Within HSE06+SOC, holes in Ba2MgC6O6N6 (R-3) (remark: The holes are so heavy that they may hop rather than move in bands, which the calculation assumes) is found to have a max. power factor/τ (T = 300 K) of 12 ×10¹⁰ W/(m K² s), a max. power factor/τ (T = 600 K) of 16 ×10¹⁰ W/(m K² s) and a max. power factor/τ (T = 900 K) of 16 ×10¹⁰ W/(m K² s).
Within r2SCAN meta-GGA, GaNbO4 (No. 12) (T = 300 K) is found to have a phonon thermal conductivity in the a direction inside one 100 nm grain of 4.3 W/(m·K), a lattice contribution to the thermal conductivity along b within one grain of size 100 nm of 7.2 W/(m·K) and a c-axis κ_ph within one 100 nm crystallite of 4.7 W/(m·K).
La3YSn2 (No. 72) was studied in r2SCAN meta-GGA, where its net magnetization equals 0.21 T and its DOS spin polarization at E_F equals 39 %.
K4Nb2Si8O23 (P-1) was studied in r2SCAN meta-GGA, where its electric field gradient V_zz at Nb equals -5.25 ×10²¹ V/m², its EFG asymmetry (Nb) equals 0.04, its size of the Nb NMR quadrupolar coupling C_Q equals 40.6 MHz and its position of the highest-frequency peak in the niobium NQR spectrum equals 6.77 MHz.
Within r2SCAN meta-GGA, HfTa2Cr8Al (P3m1) is found to have a bulk modulus B of 228 GPa.
Within r2SCAN shifted to the HSE06 gap, Ba2PbO3 (No. 2) is found to have a static refractive index n(0) of 2.05, an ε_inf of 4.22, a RI at 589 nm of 2.13, an optical birefringence (λ → ∞) of 0.097, a birefringence (λ = 589 nm) of 0.113 and an Abbe no. of 18.
CaLa2Y (R-3m) was studied in r2SCAN meta-GGA, where its mass per unit volume equals 4.45 g/cm^3, its cohesive energy equals 3.48 eV/atom and its D(E_F) equals 1.034 per eV per atom.
Within r2SCAN meta-GGA, Sc4W2Si3C3 (C2/c) is found to have a Sc 3d PDOS at E_F (states/eV/Sc atom) of 0.36, a W 5d PDOS at E_F (states/eV/W atom) of 0.54, a Si 3p PDOS at E_F (states/eV/Si atom) of 0.19 and a C 2p PDOS at E_F (states/eV/C atom) of 0.071.
Within r2SCAN meta-GGA, SrGa2Ge2 (No. 164) is found to have a mass per unit volume of 5.33 g/cm^3.
Ti2NbMo (No. 63) was studied in r2SCAN meta-GGA, where its V/N equals 17 Å³/atom.
Within r2SCAN meta-GGA, Cs2K2PuO6 (No. 12) is found to have an energy separation between the two highest valence bands of 0.00 eV.
Within r2SCAN+rVV10, rock-salt ScSe is found to have a V/N of 20 Å³/atom. Measurements on ScSe (Fm-3m) find a volume of 20.09 Å³/atom (diffraction).
Within MACE-MPA-0 (machine-learned potential), FePtAl2 (No. 123) is found to have a lowest zone-center optical phonon frequency (negative if imaginary) of 124.6 cm⁻¹.
Ag_Al in aluminum-oxygen glass (40 at.% Al and 60 at.% O) (mean of the individual site values) was studied in HSE06 hybrid DFT (remark: this method failed its lab check; a learned potential made the glass), where its (-1/0) CTL above the VBM equals 1.93 eV, its (-1/0) CTL below the CBM equals 3.53 eV, its (-2/-1) CTL above the VBM equals 2.35 eV, its (-2/-1) CTL below the CBM equals 3.11 eV, its (-2/0) CTL above the VBM equals 2.14 eV and its (-2/0) CTL below the CBM equals 3.32 eV.
Ta2CoIrSn2 (No. 6) was studied in r2SCAN meta-GGA, where its energy separation between the two highest valence bands equals 0.00 eV.
Pd5IrTe12 (No. 12) was studied in r2SCAN+rVV10, where its 4d orbital population per Pd atom (occupied states) equals 9.1, its centre of gravity of the occupied Pd 4d states with respect to the Fermi energy equals -3.96 eV, its 5d orbital population per Ir atom (occupied states) equals 8.1, its centre of gravity of the occupied Ir 5d states with respect to the Fermi energy equals -2.93 eV, its 5s orbital population per Te atom (occupied states) equals 1.9 and its centre of gravity of the occupied Te 5s states with respect to the Fermi energy equals -11.63 eV.